r²SCAN run on potassium metaplumbate (P6₃/mcm, hexagonal), temp. 600 K finished: frequency ω at which the normalized cumulative κL of 100 nm grains reaches 50% = 58 cm^-1, frequency ω at which the normalized cumulative κL of 100 nm grains reaches 90% = 158 cm^-1
r²SCAN run on YbRhSn (P6̄2m, hexagonal) finished: plasma frequency ωp = 2.47 eV, √⟨v_F²⟩ = 2.31 ×10⁵ m/s, interconnect figure of merit ρλ = 20.3 ×10⁻¹⁶ Ω m², smallest intraband plasma frequency = 2.33 eV, maximum plasma energy ħω_p = 2.73 eV, ρ × λ (best axis) = 16.0 ×10⁻¹⁶ Ω m²
HSE run on TlSrIO6 (P312) finished: calculated bandgap = 3.27 eV
GGA-PBEsol run on NiAgSn2 (P21/m) finished: cell volume per atom = 18.6 Å3/atom
r2SCAN+rVV10 run on In(101)/ZrO₂(001) (tetragonal zirconia type) finished: film–substrate separation = 2.51 Å
HSE run on orthorhombic MgSiN2 (Pna21) finished: calculated bandgap = 5.55 eV; vs experiment: band gap = 5.6 eV (wurtzite-type superstructure, orthorhombic, powder, X-ray absorption and emission spectroscopy)
r2SCAN, for the best-conducting or the mean polarisation run on Ti3O4 (I4/mmm), wavelength: 633, thickness: 10 finished: energy ħω_pl of the lowest plasma resonance (highest-conductivity or mean polarisation) = 3.34 eV
HSE run on ordered Rb₀.₂K₀.₈F (C2/m, monoclinic), (100)-oriented surface, film 11.0 angstroms in thickness finished: surface ionisation energy = 6.63 eV